Calculated properties

We ran HSE on lithium oxide bromide [P6₃/mmc] and found that its theoretical VBM–CBM gap is 3.15 eV.
We ran HSE06+D3(BJ) on NbOBrI2 [C2/m] (+0.5% biaxial strain in the (010) plane) and found that its theoretical VBM–CBM gap is 1.41 eV.
We ran GGA-PBEsol on cubic CaSiO3 perovskite [Pm-3m] (-3% uniaxial strain along [001]) and found that its theoretical VBM–CBM gap is 4.10 eV.
We ran HSE on NaAgSe [Pnma] and found that its theoretical VBM–CBM gap is 0.81 eV.
We ran r2SCAN+rVV10 on KSc₅Se₈ [C2/m] and found that its theoretical VBM–CBM gap is 1.36 eV.
When ScNaF₄ [P4/mmm] is calculated with WC, the theoretical VBM–CBM gap is 5.24 eV.
When zirconium(IV) selenide [Fd-3m] is calculated with evGW0@r2SCAN, the theoretical VBM–CBM gap is 0.74 eV. When ZrSe2 (1T, P-3m1) is measured, the band gap is 1.2 eV.
We ran GW (G0W0@HSE06) on Ba₂TiSe₂S₂ [I4/mmm] and found that its theoretical VBM–CBM gap is 0.81 eV.
When C6H2B2Cl2O4 [P-1] is calculated with HSE06+D3(BJ), the theoretical VBM–CBM gap is 4.48 eV.
We ran HSE on Ra₂YMoO₆ [Fm-3m] (-1.5% biaxial strain in the (001) plane) and found that its theoretical VBM–CBM gap is 0.00 eV.
When LiBa₄Ga₅Se₁₂ [P-42₁c] is calculated with MS2, the theoretical VBM–CBM gap is 2.34 eV.
When KLuGeSe₃ [P2₁/m] is calculated with r2SCAN+rVV10, the theoretical VBM–CBM gap is 1.20 eV.
When Al₅P₃As₂ [Imm2] is calculated with vdW-DF3-opt2, the theoretical VBM–CBM gap is 1.43 eV.
We ran HSE on PbCd₅Se₆ [R3] and found that its theoretical VBM–CBM gap is 1.27 eV.
When Ti₄MoGeSi₂ [Imm2] (-1.2% biaxial strain in the (001) plane) is calculated with HISS, the theoretical VBM–CBM gap is 0.00 eV.
When KBa2O6Br [R-3] (on the lattice of KBa2O6I) is calculated with GGA-PBEsol, the theoretical VBM–CBM gap is 1.24 eV.
When Ni₇Pd₂ [P-31m] is calculated with r²SCAN, the theoretical VBM–CBM gap is 0.00 eV.
When InTi2F8 [Immm] is calculated with r2SCAN+U, the theoretical VBM–CBM gap is 0.00 eV.
When Au2CuSn [R3m] (-0.5% biaxial strain in the (10-10) plane) is calculated with HSE, the theoretical VBM–CBM gap is 0.00 eV.
We ran HSE06+D3(BJ) on selenium disulphide [R-3m] and found that its theoretical VBM–CBM gap is 1.11 eV.
We ran HSE06+D3(BJ) on Cu₂ThBr₆ [P-31m] and found that its theoretical VBM–CBM gap is 3.65 eV.
We ran r²SCAN on a (001) film of Ca4Sn2N (about 7 Å thick (on the ordered crystal's own axes), with Sr for the outermost Ca) and found that its theoretical VBM–CBM gap is 0.00 eV.
We ran r²SCAN on Dion–Jacobson layered perovskite RbSr₂Ta₃O₁₀ and found that its theoretical VBM–CBM gap is 2.59 eV.
When Sn₄Se₃SC₄N₄F₄ [Pm] (+1.5% biaxial strain in the (001) plane) is calculated with evGW0@r2SCAN, the theoretical VBM–CBM gap is 4.24 eV.
We ran r²SCAN on V3CrB8 [P6/mmm] and found that its theoretical VBM–CBM gap is 0.00 eV.
When ZnInAl₂AsSe₄ [C2] is calculated with HSE, the theoretical VBM–CBM gap is 2.29 eV.
We ran r²SCAN on strontium diarsenate [C2/m] and found that its theoretical VBM–CBM gap is 4.32 eV.
We ran HSE on Ca₃Fe₃SbSi₂O₁₄ [P321] and found that its theoretical VBM–CBM gap is 4.07 eV.
We ran CAM-B3LYP on TlCl [Pm-3m] (on the r2SCAN+rVV10 structure) and found that its theoretical VBM–CBM gap is 5.36 eV. In the lab, TlCl (Pm-3m) shows a band gap of 3.22 eV (indirect).
When K₂PdHg₂Cl₈ [C2/m] (-1.5% biaxial strain in the (100) plane) is calculated with HSE, the theoretical VBM–CBM gap is 3.41 eV.
When KAlH4 [Pnma] is calculated with HSE, the theoretical VBM–CBM gap is 6.15 eV.
When C₁₂H₁₀Br₂N₂Zn [P-1] is calculated with HSE, the theoretical VBM–CBM gap is 3.26 eV.